First-principles data

Compound  Symmetry  System  Method  Theoretical bandgap energy [eV]  expt.
chalcostibite copper antimony disulfide  Pnma  -  HSE06 hybrid DFT  1.62  band gap = 1.5 eV (approximate)
lithium metavanadate (LiVO3)  R3c  -  r2SCAN meta-GGA  2.72  LiVO3 (C2/c): band gap = 3.1 eV (powder, 295 K, diffuse reflectance)
Hg2Na2SeTe  C2/m  -  HSE06 hybrid DFT  1.70  -
CaC2-type barium peroxide  -  -  HSE06 hybrid DFT  3.82  -
vacancy-ordered double perovskite rubidium hexabromopalladate  -  -  r2SCAN+rVV10  0.57  -
sodium tantalum sulfide (NaTaS2)  P63/mmc  -  HSE06 hybrid DFT  1.04  -
gallium chromium oxide (Ga4Cr2O9)  P-3c1  -  HSE06 hybrid DFT  4.91  -
Cd3STe3Zn  R3m  +1.5% isotropic strain within the (11-20) plane  r2SCAN meta-GGA  0.58  -
F2NP  Cmc21  -  GW (G₀W₀@r2SCAN)  9.66  -
CeTi4S8  R-3m  -  HSE06 hybrid DFT  0.22  -
CdCu2GeS3Se  Cm  -  HSE06 hybrid DFT  1.41  -
spinel CdAl2O4  Fd-3m  at 4 GPa  HSE06 hybrid DFT  4.61  -